Simulation summary

Ti3Se2S4 [#12], temperature: 600, bands: hse06, doping: 21 by Boltzmann transport with scattering in proportion to the density of states (r²SCAN's bands fitted to HSE06's, with spin-orbit coupling) => Seebeck coefficient with 10²¹ electrons per cm³ at 600 K, with scattering in proportion to the density of states -79 μV/K, Seebeck coefficient with 10²¹ holes per cm³ at 600 K, with scattering in proportion to the density of states -1 μV/K
HZO [#7] by DFT (r2SCAN) (remark: doubtful) => hole mass (harmonic mean over directions) 2.529 m_e
Pb2ZrGeO6 [#38] by DFT (PBEsol) => lowest optical phonon at the zone centre (negative if imaginary) 48.04 cm⁻¹, mean electronic relative permittivity 5.964, long-wavelength refractive index (mean over directions) 2.442
Ti2BC [#63] by DFT (r2SCAN) => volume 10.5 Å³/atom
Tl2AuCrF6 [#225] by r²SCAN+U => largest atomic moment 2.42 μB, magnetisation 0.00 T, lead of parallel spins over the best other order -1 meV per magnetic atom
ScAlN2 [#129], +2.4% biaxial strain parallel to (001) by HSE03 => calculated smallest direct gap 1.057 eV
antifluorite lithium telluride [#225] by DFT (PBEsol) => bulk modulus 27 GPa
Cd2ZnS3 [#44] by PET-OMAD-S (machine-learned potential) => shear modulus (Hill average) 21.71 GPa, Young's modulus (Hill average) 58.56 GPa, Poisson's ratio (Hill average) 0.349, longitudinal speed of sound in a polycrystal 4.459 km/s, transverse speed of sound in a polycrystal 2.149 km/s, elastic Debye temperature 253.8 K
Bi2ZnTe4 [R3m] by r²SCAN+rVV10 => density 6.99 g/cm³, energy above competing phases 57 meV/atom, cohesive energy 2.69 eV/atom
Sr4Mn3O9 [#107] by r²SCAN+U => density 5.38 g/cm³, energy above competing phases 26 meV/atom
ThGa2 [#141] by DFT (PBEsol) => phonon-limited resistivity at 300 K along the best direction 27.62 μΩ cm, ratio of the highest to the lowest resistivity by direction 1.13, phonon-limited resistivity at 77 K by Ziman's formula 5.46 μΩ cm, rise of the phonon-limited resistivity with temperature at 300 K 0.35 % per K, Drude lifetime of the electrons at 300 K 64.2 fs, plasma energy in PBEsol 1.63 eV
potassium dithioferrate [#167] by DFT (r2SCAN) => density 2.62 g/cm³, energy above competing phases 94 meV/atom, cohesive energy 3.80 eV/atom; vs measured: KFeS2 (C2/c): density 2.563 g/cm³
zinc-blende SiGe [#216], -1.5% biaxial strain parallel to (001) by DFT (r2SCAN) => mean electron mass 0.26 m_e
hcp Re [P63/mmc], -1.5% biaxial strain in the (10-10) plane by EAM (force field) => lowest optical phonon at the zone centre (negative if imaginary) 125.7 cm⁻¹
Li2PdPt [Pnma] by r²SCAN+rVV10 => volume 13.5 Å³/atom
Ti2Mo2AlC3 [#194] by DFT (r2SCAN) => density 6.28 g/cm³, energy above competing phases -13 meV/atom, cohesive energy 6.53 eV/atom, states at Fermi level 0.34 per eV per atom; vs measured: density 6.15 g/cm³ (ceramic, 99% dense)
WSiAs [#129] by DFT (r2SCAN) => density of states within about 0.2 eV of the Fermi level 0.481 states/eV per atom, Drude plasma energy (mean over directions) 4.378 eV, Drude plasma energy (in the basal plane) 4.696 eV, Drude plasma energy (along c) 3.661 eV, resistivity times mean free path, ρλ (mean over directions) 12.71 10⁻¹⁶ Ω m², resistivity times mean free path, ρλ (in the basal plane) 11.34 10⁻¹⁶ Ω m²
SrGaSnH [#156], +0.8% biaxial strain parallel to (0001) by PBE+D3(BJ) => energy relative to the unstrained cell 1.098 meV/atom, mean in-plane stress, positive in tension 0.951 GPa
skutterudite cobalt triarsenide by DFT (r2SCAN) => bulk modulus 124 GPa; vs measured: bulk modulus 101 GPa (skutterudite)
In2S3 [R-3c] by PW91 (remark: doubtful: it includes the strain energy of another functional's geometry) => energy of formation -0.53 eV/atom; vs measured: In2S3 (SOL-A): formation enthalpy -85 kcal/mol, or -0.737 eV/atom (298 K)
CrReO4 [#12] by r²SCAN+U => bulk modulus 247 GPa
ScInN2 [#123] by PET-OMAD-S (machine-learned potential) => bulk modulus 182 GPa
MgBeS4 [#4] by DFT (r2SCAN) => density 2.61 g/cm³, cohesive energy 3.67 eV/atom
Sr2AlNbO6 [Fm-3m] by DFT (r2SCAN) => highest vibration at Γ, without the longitudinal shift 849 cm⁻¹, strongest Raman line between 120 and 400 cm⁻¹ 142 cm⁻¹, scattering efficiency of the strongest Raman line between 120 and 400 cm⁻¹ 66.6 10⁻⁹ per cm and steradian, scattering efficiency of all the Raman lines between 120 and 400 cm⁻¹, longitudinal ones aside 66.6 10⁻⁹ per cm and steradian, share of the strongest Raman line between 120 and 400 cm⁻¹ in the spectrum's area 12 %
NaGe2 [#164], cell parameters taken from SrGe2 by DFT (LDA) => lowest optical phonon at the zone centre (negative if imaginary) 100.1 cm⁻¹
Na2CoSe2 [#72] by DFT (r2SCAN) => density 3.81 g/cm³, cohesive energy 3.29 eV/atom
LaRhSi [P4/nmm] by DFT (PBE) => net moment 0.00 μB/atom
NaNiMn2O6 [#8] by DFT (PBE) => net moment 0.50 μB/atom
YOs4B4 [#137] by DFT (PBE) => shear modulus 101 GPa, Young's modulus 270 GPa
HfZrC2 [P4/mmm] by PET-OMAD-S (machine-learned potential) => shear modulus (Hill average) 147.3 GPa, Young's modulus (Hill average) 362.7 GPa, highest zone-centre vibration of the computed cell 547.7 cm⁻¹, energy of mixing from ZrC and HfC in the Fm-3m structure 4.357 meV/atom, Poisson's ratio (Hill average) 0.231, longitudinal speed of sound in a polycrystal 6.565 km/s
Mg2SiO4 [Fd-3m], +1.6% uniaxial strain along [001] by DFT (PBEsol) => calculated smallest direct gap 4.818 eV; vs measured: unstrained Mg2SiO4 (Pnma): optical gap 8.4 eV (optical absorption and reflectivity)
Dy3GaO6 [Cmc21] by DFT (PBE) (remark: 4f moments left out) => net moment 0.00 μB/atom